Calculated properties

VCuZn2 in P4/mmm, tetragonal | DFT (r2SCAN) | plasma frequency: 5.24 eV | Fermi velocity v_F (rms): 6.62 ×10⁵ m/s | ρ_0λ product: 12.6 ×10⁻¹⁶ Ω m² | minimum plasma frequency: 4.08 eV | ω_p,max: 5.74 eV | best-axis ρλ: 10.7 ×10⁻¹⁶ Ω m²
LiHoO2 in P21/c, holes | hybrid DFT (HSE06) | thermopower at 300 K for a doping level of 1e+18 cm⁻³: 742 uV/K | thermopower at 300 K for a doping level of 1e+19 cm⁻³: 545 uV/K | thermopower at 300 K for a doping level of 1e+20 cm⁻³: 351 uV/K | thermopower at 300 K for a doping level of 1e+21 cm⁻³: 174 uV/K
Ni2O in Pn-3m, u: 13.0, double counting: following, bands: r2scan, kelvin: 600 | r2SCAN+DMFT at 600 K with U = 13 eV | minimum of the magnetic-ion character at the VBM and at the CBM (DMFT, 0 if gapless or if the gap is set by a wide band): 0.00 %
Hf2Al6Ge in C2/m, monoclinic | DFT (r2SCAN) | average net Bader charge per Hf atom: 0.96 e | average net Bader charge per Al atom: -0.11 e | average net Bader charge per Ge atom: -1.26 e
Rh5Pt in P4/mmm | DFT (PBEsol) | atomic volume: 13.8 Å^3/atom
alpha-quartz SiO2 in P3221, trigonal, F at the O position adjacent to Hf at the Si position | PBE0 | binding energy E_b for (F_O–Hf_Si)^{+} formed from F_O^{+} + Hf_Si^{0} (positive = bound): 0.95 eV | binding energy E_b for (F_O–Hf_Si)^{-} formed from F_O^{-} + Hf_Si^{0} (positive = bound): 0.97 eV
V9Se8 in P1, triclinic | DFT (r2SCAN) | first-order pressure coefficient of the electronic gap: 0.8 meV/GPa | calculated band gap volume deformation potential: -0.05 eV | calculated a_V (lowest direct gap): 0.56 eV | log-log slope of magnetic moment versus volume: 0.92 | incompressibility K: 58.0 GPa
Na4Sn4(C2O4)3F6 in P-1, triclinic | r2SCAN shifted to the HSE06 gap | absorption threshold for vertical transitions at α = 1 μm⁻¹: 3.50 eV | calculated onset energy in excess of the band gap E_g: 0.15 eV | optical absorption coefficient for vertical transitions at a wavelength of 589 nm: 0.00 per μm | ideal PCE at 0.5 μm absorber thickness (direct transitions only): 1.3 %
MgAg2Zn2 in C2/m, monoclinic | DFT (r2SCAN) | atomic volume: 16.2 Å^3/atom
ScCu5Ga7 in Imm2, orthorhombic | DFT (r2SCAN) | CIELAB lightness: 85 | a* value: 0.00 | colour coordinate b*: -1 | CIELAB chroma C*: 1
CaPd3Sn in Cmcm | DFT (r2SCAN) | absorption cross section per unit volume of a small sphere in water from 400 to 700 nm: 24 μm²/μm³ | absorption cross section per unit volume of a small sphere in water from 700 to 1350 nm: 5.4 μm²/μm³
non-crystalline La20Al20O60 (at.%), Cl at the O position | hybrid DFT (HSE06) (remark: this method missed its lab check; a learned potential made the glass; only 3 of 6 sites gave a value) | std. dev. over sites, vertical level vs. VBM, -1 → 0: 0.62 eV
Rb2IrNb3O12 in R-3m | hybrid DFT (HSE06) | magnitude of the largest Ir magnetic moment within atomic spheres: 0.84 μB | magnitude of the largest O magnetic moment within atomic spheres: 0.12 μB
LaMg2Ni9 in R-3m, (10-17) surface | DFT (r2SCAN) | surface energy: 1.89 J/m²
TmCoB in P4/nmm, (001) surface | the study of adsorption in HSE06 (starting from r2SCAN's structures) | HSE06 ΔE_ads(H): -0.66 eV | HSE06 ΔE_ads(N): -2.52 eV | HSE06 adsorption energy of H relative to that of N: 1.87 eV
Cu3TaTe2Se2 in Cmm2, orthorhombic, electron transport | HSE06+SOC | thermopower at 300 K for a doping level of 1e+18 cm⁻³: -587 uV/K | thermopower at 300 K for a doping level of 1e+19 cm⁻³: -392 uV/K | thermopower at 300 K for a doping level of 1e+20 cm⁻³: -218 uV/K | thermopower at 300 K for a doping level of 1e+21 cm⁻³: -74 uV/K
orthorhombic URe2 | DFT (r2SCAN) (remark: metallic, and in good metals electrons carry most of the heat) | bulk/shear modulus ratio: 6.67 | speed of sound (longitudinal): 3.53 km/s | shear wave velocity: 1.25 km/s | mean acoustic wave velocity: 1.42 km/s | Θ_D: 161 K | κ_min: 0.49 W/m·K
Ba3CaPb2O6 in P-3m1, trigonal | DFT (r2SCAN) | mean Ba Bader volume: 25.1 Å^3 | mean Ca Bader volume: 11.0 Å^3 | mean Pb Bader volume: 26.8 Å^3 | mean O Bader volume: 15.8 Å^3
ZB GaAs, Be at the Ga position adjacent to a Ga antisite on the As site | hybrid DFT (HSE06) | binding energy E_b for (Be_Ga–Ga_As)^{+} formed from Be_Ga^{-} + Ga_As^{+} + h⁺ (positive = bound): 0.64 eV | binding energy E_b for (Be_Ga–Ga_As)^{0} formed from Be_Ga^{-} + Ga_As^{+} (positive = bound): 0.55 eV | binding energy E_b for (Be_Ga–Ga_As)^{-} formed from Be_Ga^{-} + Ga_As^{0} (positive = bound): 0.42 eV | binding energy E_b for (Be_Ga–Ga_As)^{2-} formed from Be_Ga^{-} + Ga_As^{-} (positive = bound): -0.33 eV
Au4In in P21/c, monoclinic | DFT (r2SCAN) | intensity reflection coefficient at 450 nm: 61 % | intensity reflection coefficient at 550 nm: 69 % | intensity reflection coefficient at 633 nm: 71 % | intensity reflection coefficient at 650 nm: 72 %
DyPtGa in Pnma, orthorhombic | DFT (r2SCAN) | electric field gradient V_zz at Ga: 8.18 ×10²¹ V/m² | asymmetry parameter of the electric field gradient at Ga: 0.14 | absolute value of the nuclear quadrupole coupling constant of gallium: 33.8 MHz | maximum gallium nuclear quadrupole resonance (NQR) frequency: 17.0 MHz
KScP2Se7 in C2 | r2SCAN+rVV10 shifted to the HSE06 gap | zero-frequency electronic refractive index: 2.45 | ion-clamped dielectric constant: 6.03 | n(589 nm): 2.73 | Δn (long-wavelength limit): 0.151 | Δn at 589 nm: 0.326 | absorption threshold for vertical transitions at α = 1 μm⁻¹: 2.27 eV
YbPt in Pm-3m, cubic, (111)-plane biaxial strain: -1.2% | hybrid DFT (HSE06) | atomic volume: 20.9 Å^3/atom; vs lab value: unstrained YbPt (Pnma): volume 20.63 Å³/atom (diffraction)
non-crystalline Al0.72Si0.28O0.82N0.547 | r2SCAN+rVV10 (remark: a learned potential made the glass) | density ρ: 3.06 g/cm^3